Calculated properties

yttrium monoselenide (YSe) (P63mc) / SevenNet-l3i5 (machine-learned potential) (remark: doubtful: it relaxed to a cell whose proportions differ from the given one's by over 8%) / mean atomic volume 31.4 Å³/atom [measured: YSe (Fm-3m): volume = 23.76 Å³/atom (diffraction)]
V6O7F5 (C2) / r2SCAN+U / ⟨q_Bader⟩(V) 2.04 e / ⟨q_Bader⟩(O) -1.20 e / ⟨q_Bader⟩(F) -0.78 e
MgInGaSe4 (I-4), at 300 K / r2SCAN+rVV10 / 50% quantile of the κL-weighted phonon frequency distribution 33 cm⁻¹ / 90% quantile of the κL-weighted phonon frequency distribution 64 cm⁻¹
RbTlCeF6 (P42nm) / r2SCAN with spin–orbit coupling / spin splitting ΔEVB 31 meV / spin-orbit-induced spin splitting in the conduction band 0.00 meV
NaTaO2 (P63/mmc), temperature: 300 / r²SCAN / r2SCAN BTE lattice thermal conductivity along c at 300 K 7.14 W m⁻¹ K⁻¹
CoV5O12 (P1) / r2SCAN+U / effective mass of electrons at an angle of 16° to the crystallographic a axis 3.3 mₑ / me* (18° from [1−1−1]) 8.5 mₑ / me* (17° from [01−1]) 13 mₑ
In3GaPAs3 (R3m) / r²SCAN / mean atomic volume 26.4 Å³/atom
Sc2TaNbO8 (I-4) / GGA-PBEsol / ⟨ε∞⟩ 5.617 / long-wavelength index of refraction (isotropic average) 2.370 / birefringence Δn (ne − no) -0.120
SrCdAsI (R-3m) / HSE06+D3(BJ) / lowest Γ-point phonon frequency excluding acoustic modes (imaginary reported as negative) 32.06 cm⁻¹
MgHfNi4 (F-43m) / r²SCAN / G 79.2 GPa / Young's modulus E 206 GPa / Poisson's ratio 0.30 / volumetric mass density 9.34 g/cm^3 / B 172 GPa / universal elastic anisotropy (AU) 0.28
Ag4Co3IrTe8 (R-3m), -3% equibiaxial strain in (0001), other strain components zero / GGA-PBEsol / N(E) within ~0.4 eV of EF 0.475 states/eV per atom / strain energy per atom 18.91 meV atom⁻¹ / direction-averaged in-plane stress σip (positive for tension) -4.119 GPa
LaPdAgZn (R3m) / r²SCAN / real part of the dielectric function at 633 nm -6.6 / imaginary permittivity ε″ at 633 nm 11